Al16 Ir7 Mg6 [Fm$\bar{3}$m]
functional: r2SCAN
R(450 nm): 41 %
R(550 nm): 51 %
R(633 nm): 51 %
R(650 nm): 54 %

yavapaiite-type BaHf(PO$_4$)$_2$, electron trapped by its own lattice distortion
functional: r2SCAN
trapping energy E$_{trap}$: 0.84 eV
level depth from the CBM (E$_{CBM}$ − E): 2.28 eV
lattice distortion energy: 1.44 eV
hopping activation energy E$_a$: 0.47 eV

CrSnF4 [C2/c]
functional: r2SCAN+U
antiferromagnetic ordering temperature: 9.0 K
mean-field ordering temperature: 13 K
asymptotic Curie temperature: 7.1 K
spin-wave bandwidth: 3.1 meV
spin-wave velocity along the fastest direction: 0.41 km s⁻¹
minimum magnon velocity v$_{min}$: 0.26 km s⁻¹

P-6m2 TaN(10-11) on F-43m ZnS(110)
functional: r2SCAN+rVV10
minimum distance across the interface d$_{min}$: 2.37 Å
interfacial dipole shift: -0.216 eV

amorphous tantalum barium oxide (Ta$_{0.72}$Ba$_{0.28}$O$_{2.08}$)
functional: r2SCAN+rVV10
remark: a learned potential made the glass; this method failed its lab check; its conductivities tend to be low
Allen-Feldman thermal conductivity at 100 K: 0.303 W/(m K)
Allen-Feldman thermal conductivity at 150 K: 0.390 W/(m K)
Allen-Feldman thermal conductivity at 200 K: 0.454 W/(m K)
Allen-Feldman thermal conductivity at 250 K: 0.502 W/(m K)
Allen-Feldman thermal conductivity at 400 K: 0.583 W/(m K)
Allen-Feldman thermal conductivity at 500 K: 0.610 W/(m K)

C2 N2 [Pbca], +1% isotropic strain within the (001) plane
functional: HSE06+D3
average volume per atom: 17.6 Å3/atom

Mg2 O7 V2 [P$\bar{1}$], uniaxially strained by +0.8% along [100]
functional: r2SCAN
average volume per atom: 12.1 Å3/atom
measured: unstrained Mg2 O7 V2 (P-1): volume 12.13 Å³/atom (diffraction)

Co2 Ge4 Ho3 [C2/m]
functional: r2SCAN
remark: 4f moments left out
fractional change in magnetic moment per fractional change in volume: 2.07
B: 101 GPa

ordered MgS$_{0.5}$Se$_{0.5}$ [P$\bar{4}$m2]
functional: PBEsol
average volume per atom: 24.3 Å3/atom

Mg1 Si1 [Cmcm]
functional: r2SCAN
CIELAB lightness L*: 75
CIELAB red-green coordinate a*: 0.00
color parameter b*: -12
colour coordinate C* (CIELAB): 12

Al5 Se8 [F$\bar{4}$3m]
functional: PBEsol
shear modulus: 14 GPa
Young's modulus of elasticity: 38 GPa

ordered SrHf$_{0.5}$Ti$_{0.5}$O$_3$ [Fm$\bar{3}$m]
functional: r2SCAN
bulk modulus B$_0$: 182 GPa

AlGaSb$_2$(110)/V interface
functional: r2SCAN with HSE06 band edges
remark: this method failed a lab check: a barrier's change between two contacts on one III–V crystal; this method failed a lab check: a barrier's change between two nitrides or other such compounds on Si or Ge
n-type Schottky barrier: 0.307 eV
p-type Schottky barrier: 0.541 eV

Co1 Ge2 Ir2 Pt1 Si6 [Pm], (001) biaxial strain, ε$_∥$ = -3%, ε$_⊥$ = 0
functional: r2SCAN
mean NN distance: 2.331 Å
smallest first-neighbour distance of germanium: 2.329 Å
largest Ge–ligand distance in the first coordination shell: 3.045 Å

Au6 Sc1 Y1 [C2/m]
functional: r2SCAN
N(E$_F$) with SOC: 0.42 per eV per atom

MnAs(10$\bar{1}$0) on top of Sm$_2$O$_2$S(01$\bar{1}$1)
functional: r2SCAN+rVV10
remark: this method failed a lab check: work of separation
ideal work of separation: 0.678 J m⁻²

B1 Co1 Sr1 [P4/nmm]
functional: r2SCAN+rVV10
number of electrons per f.u. not assigned to any atom: 0.09

ordered AlSb$_{0.5}$As$_{0.5}$ [P$\bar{4}$m2], hole transport
functional: r2SCAN + spin-orbit coupling
remark: The undoped crystal's own electrons and holes change the coefficient by 10 μV/K or more up to 10¹⁸ per cm³ at 900 K, and the second set's often at heavier doping and lower temperature too. Those values hang on the gap, and on giving electrons and holes the same relaxation time. r2SCAN usually makes a gap too narrow. HSE06 gives these bands a gap of 1.14 eV
maximum PF/τ at room temperature with a Seebeck coefficient of at least 100 μV/K in magnitude: 6.1 ×10¹⁰ W/(m K² s)
maximum PF/τ at 600 K with a Seebeck coefficient of at least 100 μV/K in magnitude: 24 ×10¹⁰ W/(m K² s)

Ba1 Nb2 O11 P2 [R$\bar{3}$m], hole transport
functional: r2SCAN + spin-orbit coupling
maximum PF/τ at room temperature: 29 ×10¹⁰ W/(m K² s)
maximum PF/τ at 600 K: 35 ×10¹⁰ W/(m K² s)
maximum PF/τ at 900 K: 38 ×10¹⁰ W/(m K² s)

La2 Rh4 Sb3 Sn1 [P$\bar{4}$m2]
functional: r2SCAN
D(E$_F$): 0.52 per eV per atom

Bi5 In2 O12 [C2/m]
functional: r2SCAN
second-order elastic constant C$_{55}$: 43.5 GPa
second-order elastic constant C$_{66}$: 43.8 GPa
second-order elastic constant C$_{15}$: 17.0 GPa
second-order elastic constant C$_{35}$: -7.9 GPa

Am1 O16 Zr7 [P1]
functional: r2SCAN
avg. Bader vol. (Am): 14.9 Å³
avg. Bader vol. (Zr): 10.1 Å³
avg. Bader vol. (O): 12.8 Å³

La2 O6 Se1 [C2/c]
functional: r2SCAN
average La vibrational frequency ω$_{av}$: 136 cm^-1
average Se vibrational frequency ω$_{av}$: 340 cm^-1
average O vibrational frequency ω$_{av}$: 412 cm^-1

Na3HF2 [Immm]
functional: HSE06
calculated smallest direct band-gap energy E$_g$,dir: 6.85 eV
calculated E$_g$ (with SOC): 5.86 eV